With r2SCAN, we obtain for HfCoSi2 (space group Immm) a wavelength of the reflectance dip of 690 nm and a R_min at the reflectivity dip of 43 %.

With r2SCAN+rVV10, we obtain for rhombohedral CaCO₃(21-34) on a tetragonal CuGaS₂(110) substrate a work of interfacial separation of 0.594 J m⁻², a d_min (film–substrate) of 1.92 Å and a dipole potential step across the interface of -1.33 eV.

Calculations on γ-TeO₂ with r2SCAN yield a mean atomic volume of 15.8 Å³/atom. Experiment gives TeO2 (P212121) a volume of 15.23 Å³/atom (diffraction).

Calculations on tetragonal GaMoTi₂ (space group P4/mmm) with PBEsol (remark: without LO-TO splitting) yield a maximum zone-center phonon frequency (no LO-TO splitting) of 286 cm-1.

With r2SCAN, we obtain for the (100) surface of AlCr4Se8 (space group F-43m) an adsorption energy of intact CH₄ (r²SCAN) of -0.07 eV.

With HSE06, we obtain for rhombohedral RhAg₂Cl₆ (space group R-3) a maximum magnitude of the atomic-sphere moment μ(Ag) of 0.15 μ_B and a maximum magnitude of the atomic-sphere moment μ(Rh) of 0.12 μ_B.

With r2SCAN, we obtain for monoclinic TlKF₂ (space group P2₁/m) a formation energy per atom of -2.38 eV per atom.

Calculations on melt-quenched amorphous As₂₁Sb₄₆Se₃₃ with r2SCAN+rVV10 (remark: a learned potential made the glass; this method failed its lab check; its conductivities tend to be low) yield a κAF at 100 K of 0.155 W/mK, a κAF at 150 K of 0.163 W/mK, a κAF at 200 K of 0.166 W/mK, a κAF at 250 K of 0.168 W/mK, a κAF at 400 K of 0.170 W/mK and a κAF at 500 K of 0.170 W/mK.

With r2SCAN, we obtain for orthorhombic CuNi (space group Pmma) a bulk modulus K of 187 GPa.

Calculations on orthorhombic AuP (space group Imma) with r2SCAN with spin–orbit coupling (remark: The undoped crystal's own electrons and holes change the coefficient by 10 μV/K or more up to 10¹⁸ per cm³ at 600 K and up to 10¹⁹ at 900 K, and the second set's often at heavier doping and lower temperature too. Those values hang on the gap, and on giving electrons and holes the same relaxation time. r2SCAN usually makes a gap too narrow. HSE06 gives these bands a gap of 1.19 eV) yield a thermopower S (undoped, T = 600 K) of -282 μV K⁻¹ and a thermopower S (undoped, T = 900 K) of -198 μV K⁻¹.

Calculations on cubic Cu₂LiSi (space group Fm-3m) with WC yield a lowest optical phonon frequency at Γ (imaginary shown as negative) of 142.1 cm-1.

With PBEsol, we obtain for monoclinic ordered Sc₀.₅Al₀.₂₅Ga₀.₂₅N (space group Pm) ((1+1) SL) a mean atomic volume of 12.4 Å³/atom.